{"formula": "YSc3", "sg": "No. 44", "xc": "r2SCAN", "remark": "metallic, and in good metals electrons carry most of the heat", "bulk over shear modulus": 1.56, "longitudinal sound speed [km/s]": 5.26, "transverse sound speed [km/s]": 3.09, "mean sound speed [km/s]": 3.43, "Debye temperature [K]": 340, "minimum lattice thermal conductivity [W/(m K)]": 0.71}
{"formula": "SrPd2As2", "sg": "No. 129", "xc": "r2SCAN", "remark": "metallic, and in good metals electrons carry most of the heat", "bulk over shear modulus": 3.18, "longitudinal sound speed [km/s]": 4.27, "transverse sound speed [km/s]": 2.01, "mean sound speed [km/s]": 2.26, "Debye temperature [K]": 248, "minimum lattice thermal conductivity [W/(m K)]": 0.63, "expt.": "SrPd2As2 (ThCr2Si2-type, collapsed tetragonal, I4/mmm): Debye temperature 298 K (single crystal, calorimetric, low-temperature heat capacity)"}
{"formula": "cerium(III) vanadium(III) oxide (CeVO3)", "sg": "No. 14", "xc": "r²SCAN+U", "bulk over shear modulus": 2.11, "longitudinal sound speed [km/s]": 6.69, "transverse sound speed [km/s]": 3.61, "mean sound speed [km/s]": 4.03, "Debye temperature [K]": 523, "minimum lattice thermal conductivity [W/(m K)]": 1.5}
{"formula": "Ag2FeSiS4", "sg": "No. 7", "xc": "r2SCAN", "bulk over shear modulus": 3.61, "longitudinal sound speed [km/s]": 4.60, "transverse sound speed [km/s]": 2.07, "mean sound speed [km/s]": 2.33, "Debye temperature [K]": 252, "minimum lattice thermal conductivity [W/(m K)]": 0.64}
{"formula": "orthorhombic zinc germanium nitride", "xc": "r2SCAN", "bulk over shear modulus": 1.79, "longitudinal sound speed [km/s]": 7.30, "transverse sound speed [km/s]": 4.13, "mean sound speed [km/s]": 4.59, "Debye temperature [K]": 609, "minimum lattice thermal conductivity [W/(m K)]": 1.7}
{"formula": "Cs2FeCrS4", "sg": "No. 70", "xc": "r²SCAN+rVV10", "bulk over shear modulus": 2.55, "longitudinal sound speed [km/s]": 2.97, "transverse sound speed [km/s]": 1.51, "mean sound speed [km/s]": 1.69, "Debye temperature [K]": 164, "minimum lattice thermal conductivity [W/(m K)]": 0.35}
{"formula": "Gd2MoO6", "sg": "I-42m", "xc": "r2SCAN", "bulk over shear modulus": 4.71, "longitudinal sound speed [km/s]": 5.05, "transverse sound speed [km/s]": 2.05, "mean sound speed [km/s]": 2.33, "Debye temperature [K]": 282, "minimum lattice thermal conductivity [W/(m K)]": 0.85}
{"formula": "Y3Mg3Rh2Ir", "sg": "P-62m", "xc": "r2SCAN", "remark": "metallic, and in good metals electrons carry most of the heat", "bulk over shear modulus": 2.45, "longitudinal sound speed [km/s]": 4.57, "transverse sound speed [km/s]": 2.35, "mean sound speed [km/s]": 2.63, "Debye temperature [K]": 286, "minimum lattice thermal conductivity [W/(m K)]": 0.69}